{"formula": "Ruddlesden-Popper Sr2TiO4", "sg": "I4/mmm", "case": "+2.25% shear strain between [001] and [110]", "experimental value": "Sr2TiO4 (I4/mmm): thermal conductivity = 2.9 W/(m K) (film, 200 nm, along c, 295 K, time-domain thermoreflectance)", "xc": "r²SCAN", "lowest ω_opt(Γ) (< 0 if imaginary) [cm⁻¹]": 118.3, "orientation-averaged phonon thermal conductivity at 300 K [W/m·K]": 6.299, "κ_lat ⊥ c at 300 K [W/m·K]": 6.807, "c-axis κ_lat at 300 K [W/m·K]": 5.282, "mean phonon thermal conductivity κ_ph at 300 K, excluding phonon-isotope scattering [W/m·K]": 6.322}
{"formula": "C4H5F2NO2", "sg": "P2_1/c", "experimental value": "a = 9.27, b = 5.338, c = 10.816 Å (single crystal, 293 K, single-crystal X-ray diffraction, on the paper's own axes)", "xc": "r2SCAN+D3(BJ)", "length of lattice vector a [Å]": 9.099, "b lattice parameter [Å]": 5.169, "lattice constant c [Å]": 10.60, "calculated density [g/cm3]": 1.834, "mean NN distance [Å]": 1.177, "angle β between the conventional lattice vectors a and c [°]": 95.37}